{"compound": "KNdP4O12 (potassium neodymium tetraphosphate)", "space_group": "P21, No. 4", "method": "DFT-r2SCAN", "volume [Å³ per atom]": 13.8, "measured": "volume 13.72 Å³/atom (diffraction)"}
{"compound": "Ni2AgCuIn8", "space_group": "P422, No. 89", "method": "PET-OMat-S (machine-learned potential)", "volume [Å³ per atom]": 20.2}
{"compound": "InBS2", "space_group": "I4/mcm, No. 140", "method": "HSE06+D3", "volume [Å³ per atom]": 18.3}
{"compound": "C14H13AgN2O10", "space_group": "P-1, No. 2", "method": "r2SCAN+rVV10", "volume [Å³ per atom]": 9.5}
{"compound": "MgIn2GeN4", "space_group": "I-4", "method": "DFT-PBEsol", "volume [Å³ per atom]": 13.5}
{"compound": "NaSn2Se3", "space_group": "Immm, No. 71", "method": "r2SCAN+rVV10", "volume [Å³ per atom]": 25.0}
{"compound": "Al2Tl2SSe3", "space_group": "P3m1", "system": "-2% biaxial strain in the (0001) plane", "method": "WC", "volume [Å³ per atom]": 21.8}
{"compound": "Mo2N", "space_group": "I41/amd", "system": "+2.4% uniaxial strain along [110]", "method": "DFT-r2SCAN", "volume [Å³ per atom]": 12.1, "measured": "unstrained Mo2N (I41/amd): volume 11.76 Å³/atom (diffraction)"}
{"compound": "LiLaTe", "space_group": "P-6m2, No. 187", "method": "r2SCAN+rVV10", "volume [Å³ per atom]": 25.4}
{"compound": "SrBaO4", "space_group": "C2/m, No. 12", "method": "vdW-DF2", "volume [Å³ per atom]": 16.5}
{"compound": "LaTh4Se5", "space_group": "C2/m, No. 12", "method": "r2SCAN+rVV10", "volume [Å³ per atom]": 26.3}
{"compound": "In8N5P3", "space_group": "P3m1, No. 156", "method": "BEEF-vdW", "volume [Å³ per atom]": 19.8}